* monoclinic Sc₂RhGeSi in C2/m, No. 12: r2SCAN meta-GGA real relative permittivity (n² − k²) at 633 nm 5.8, Im(ε) at 633 nm 17
* Na4NdPu3S8 in R-3m: r2SCAN shifted to the HSE06 gap static index of refraction (electronic only) 2.27, high-frequency dielectric constant 5.14, optical constant n at 589 nm 2.46, zero-frequency electronic birefringence Δn(0) 0.251, refractive-index anisotropy at 589 nm 0.397, direct absorption edge (α = 1 μm⁻¹) 2.33 eV
* orthorhombic ordered In₀.₂Ga₀.₈N in Imm2, No. 44: HSE06 hybrid DFT calculated direct band gap 2.171 eV [lab value: In0.2Ga0.8N (alloy, P63mc): band gap 2.58 eV (film, 51 nm, band-edge photoluminescence peak)]
* orthorhombic magnesium orthogermanate in Imma, No. 74, bands: hse06, direction: fastest, kelvin: 300, field: 100, length: 50: ensemble Monte Carlo (on r2SCAN's valleys corrected by HSE06) electron peak velocity v_peak 2.50 10⁷ cm/s, field required for 90% of maximum electron velocity 510 kV/cm, electric field at peak electron drift velocity 700 kV/cm, electron drift velocity reduction from E_peak to 2E_peak 22 %, electron drift velocity vd at E = 100 kV/cm 1.15 10⁷ cm/s, average electron energy at 100 kV/cm 0.054 eV
* rhombohedral Sr₂MgPtO₆ in R3̄, No. 148: r2SCAN meta-GGA ε2^inter(0.5 eV) 5.9, ε2^inter(0.75 eV) 3.3, ε2^inter(1 eV) 6.3, ε2^inter(1.25 eV) 6.5, ε2^inter(1.5 eV) 4.3, ε2^inter(2 eV) 1.5
* trigonal yttrium sulfide in P3̄m1, No. 164: HSE06 hybrid DFT calculated direct band gap 3.042 eV [lab value: Y2S3 (monoclinic, P21/m): band gap 2.58 eV]
* cubic Y₄ZnTe₃ in Pm3̄m, No. 221: r2SCAN+rVV10 median-to-maximum ratio of the plasma frequencies along the three principal axes 1, solar absorption efficiency of a flat surface 53 %, T_vis (daylight, 200 nm thick film) 0.00 %, negative of the ratio of the real to the imaginary part of the permittivity at 555 nm 0.00, R(555 nm) 26 %, reflectivity difference ΔR between polarisations at λ = 555 nm 0 points
* monoclinic Zn₃Sn₂Te₅ in C2/m, No. 12: TASK density of states N(E) averaged over approximately EF ± 0.2 eV 0.189 states/eV per atom
* tetragonal LaRh₂Sn₂ in I4/mmm, No. 139: r2SCAN meta-GGA calculated band gap including spin-orbit coupling 0.00 eV
* orthorhombic Sc₂CrTeO₈ in Cmmm, No. 65: r2SCAN meta-GGA C11 487 GPa, C12 25.6 GPa, C13 162 GPa, C22 343 GPa, C23 98.5 GPa, C33 410 GPa
* monoclinic Rb₂PaOs₃O₁₂ in C2, No. 5: r2SCAN meta-GGA E_form -1.83 eV atom⁻¹
* SrFI on HgI2: r2SCAN+rVV10 adhesion energy 7.80 meV/Å^2, interface spacing 3.79 Å, interface dipole potential step -0.0412 eV
* Rb2CO3 in P21/c: r2SCAN+D4 calculated Eg^dir 4.27 eV
* monoclinic CsAcSnSe₃ in P2₁/m, No. 11, 119Sn Mössbauer spectrum: r2SCAN+rVV10 isomer shift at Sn nuclei (CaSnO₃ or SnO₂ standard) 2.90 mm/s, quadrupolar splitting for Sn 1.02 mm/s, tin electric field gradient (Vzz) -12.3 ×10²¹ V/m², asymmetry parameter η of the Sn EFG tensor 0.09
* tetragonal Fe₄Pt₅Ag in P4/mmm, No. 123: r2SCAN meta-GGA K0 201 GPa
* hexagonal ScFeSb in P6₃mc, No. 186, FM state: HSE06 hybrid DFT magnetic moment 0.68 Bohr magnetons per atom
* tetragonal AgAuSn₄ in I4̄m2, No. 119: r2SCAN meta-GGA Sn 5p PDOS per atom integrated over occupied states 2.5, normalized first moment of the occupied Sn 5p projected density of states about EF -3.18 eV
* monoclinic PbMgHg₂F₈ in P2/m, No. 10: r2SCAN meta-GGA me* 1.50 m_e
* orthorhombic AlCrO₂Cl₂ in Pmm2, No. 25: rVV10 Hill shear modulus 34.29 GPa, polycrystalline Young's modulus (Hill) 84.02 GPa, highest spin magnetic moment among all atomic sites 2.509 Bohr magnetons, Hill-averaged Poisson ratio 0.225
* monoclinic YScGe₂O₇ in C2, No. 5: HSE06 hybrid DFT (remark: without LO-TO splitting) highest optical phonon frequency at Γ 937 cm^-1
* monoclinic Ga₂Te₂Se in Cc, No. 9: r2SCAN + SOC intrinsic Seebeck coefficient at 600 K -388 uV/K, intrinsic Seebeck coefficient at 900 K -277 uV/K
* (1 0 0) monoclinic As₂TeSe₂ surface in C2/m, No. 12, top layer Te, then As: r2SCAN+rVV10 outward displacement of the outermost Te atoms relative to the slab centre 0.01 Å
* I4/mmm TiGa3(112) on P21/m HfS3(001): r2SCAN+rVV10 shortest interatomic distance across the interface 2.38 Å, interfacial dipole energy -0.79 eV
* RuB2 on InGaP2(110): r2SCAN with HSE06 band edges (remark: this method failed its lab check) electron barrier height 0.72 eV, hole barrier height 1.01 eV
* Sc2Ni3Ru in R-3m: r2SCAN meta-GGA resistivity × MFP, worst axis 13.3 ×10⁻¹⁶ Ω m²
* orthorhombic CoPd₃ in Pmmn, No. 59: DFT (PBEsol) density of states N(E) averaged over approximately EF ± 0.2 eV 1.211 states/eV per atom, spin polarization near EF -73.38 %, highest spin magnetic moment among all atomic sites 2.188 Bohr magnetons [lab value: CoPd3 (alloy, Fm-3m): ordered moment 2 μB (for Co, neutron diffuse scattering)]
* Ag2Au3 in I4/mmm: r2SCAN meta-GGA resistivity × MFP, worst axis 12.2 ×10⁻¹⁶ Ω m²
* orthorhombic strontium zirconium selenide in Pnma, No. 62: r2SCAN+rVV10 E_form -1.90 eV atom⁻¹
* cubic NaTl₂GaF₆ in Fm3̄m, No. 225: r2SCAN meta-GGA sodium electric field gradient (Vzz) 0.00 ×10²¹ V/m², thallium electric field gradient (Vzz) 0.00 ×10²¹ V/m², gallium electric field gradient (Vzz) 0.00 ×10²¹ V/m², fluorine electric field gradient (Vzz) 8.05 ×10²¹ V/m², asymmetry parameter η of the F EFG tensor 0.00
* CrPdNi4 in F-43m: r2SCAN meta-GGA (remark: not the ground state) E_form 0.08 eV atom⁻¹
* monoclinic praseodymium aluminum borate: r2SCAN meta-GGA rms vibrational amplitude of Pr in the a direction at 298 K 0.068 Å, RMS atomic displacement (Pr, b axis, 298 K) 0.069 Å, u_rms,∥c(Pr, 298 K) 0.074 Å, rms vibrational amplitude of Al in the a direction at 298 K 0.061 Å, RMS atomic displacement (Al, b axis, 298 K) 0.059 Å, u_rms,∥c(Al, 298 K) 0.061 Å
* CuP2MoSe6 in C2: PBEsol+DMFT largest lasting magnetic moment of any d shell in the paramagnetic regime 2.699 Bohr magnetons, maximum short-time (τ = 0) d-shell moment 2.973 Bohr magnetons